Computed values

BO3Y (space group #63) by r2SCAN → average linear coefficient of thermal expansion (CTE) at 1000 K 8.9 10⁻⁶/K, average linear coefficient of thermal expansion (CTE) at 1300 K 9.0 10⁻⁶/K
Li3N (space group P6/mmm) by r2SCAN → calculated VBM–CBM gap 1.38 eV; vs experimental value: band gap 2.18 eV (hexagonal alpha-Li3N, single crystal, optical measurement)
manganese nitride (MnN) (space group #2) by r2SCAN → Curie–Weiss temperature -1160 K
Zr-Co-Rh compound Zr8Co2Rh (space group #12) by r2SCAN → Bader partial charge averaged over Zr sites 0.86 e, Bader partial charge averaged over Co sites -2.17 e, Bader partial charge averaged over Rh sites -2.50 e
6H-CSi, N incorporated on the C sublattice, 2a site at (0, 0, 0.37) by HSE06 (remark: further charges may be stable) → trap level E_t − E_v (+1/0) 2.83 eV, donor ionization energy (+1/0) 0.08 eV; vs experimental value: CSi (6H, P63mc): defect level below the conduction band 125 meV (for N, donor, cubic-like site, Hall effect), defect level below the conduction band 81 meV (for N, donor, h site)
In3Te2S (space group Imm2) by r2SCAN → volume per atom 28.8 Å³ per atom
TiTa2Cr (space group P4/mmm) by PBEsol+SOC → density of states within about 0.2 eV of the Fermi energy 1.504 states/eV per atom
gamma-O2Te, -2.4% uniaxial strain parallel to [100] by HSE06+BSE → index of refraction at 589 nm (excitons included) 2.431; vs experimental value: unstrained O2Te (P41212): refractive index 2.35
Zr(0001)/monolayer α-In2Se3 (octahedral In down) contact by r2SCAN+rVV10 with HSE06 band edges (remark: the sheet didn't stay whole; this method failed a lab check: a barrier's change between two contacts, against spectra) → n-type Schottky barrier height 0.651 eV, p-type Schottky barrier height 0.887 eV
AsBLaRh3 (space group #63) by r2SCAN → Fermi-level density of states 0.38 per eV per atom
barium manganese scandium sulfide (Ba2MnScS5) (space group #36), (0 0 1) surface plane, outermost layer Ba, subsurface S and, on the other side, outermost layer S, subsurface Ba by r2SCAN+rVV10 → surface energy γ̄ (mean of top and bottom surfaces) 0.80 J m⁻², average tensile surface stress (τ_11 + τ_22)/2 0.6 N/m
cobalt palladium selenide (CoPd2Se4) (space group #74) by r2SCAN → unscreened free-electron (Drude) plasma energy 2.85 eV, minimum Drude plasma frequency over polarization directions 2.68 eV, lowest plasmon frequency 19.67 eV, fraction of incident sunlight absorbed by an opaque specimen 46 %, luminous transmittance of a 10 nm thick film 25 %, spectral extent of optical hyperbolicity 0.00 eV
lithium vanadium aluminum silicide (Li7VAl7Si8) (space group #216) by r2SCAN → largest site-resolved magnetic moment 1.86 Bohr magnetons, J_s 0.00 T, Fermi-level spin polarization magnitude 0.00 %, energetic preference for ferromagnetism over the lowest-lying alternative ordering -10 meV per magnetic atom
Ta6NbBi (space group Pm-3) by r2SCAN → volume per atom 18.9 Å³ per atom
α-Ti (space group P63/mmc), -2% uniaxial strain along [0001] by r2SCAN → calculated VBM–CBM gap 0.00 eV; vs experimental value: unstrained Ti (P63/mmc): band gap 0 eV (a metal, no gap)
As2BGa (space group #156), (11-20) surface plane, 7.3 Å slab by HSE06 → calculated VBM–CBM gap 1.42 eV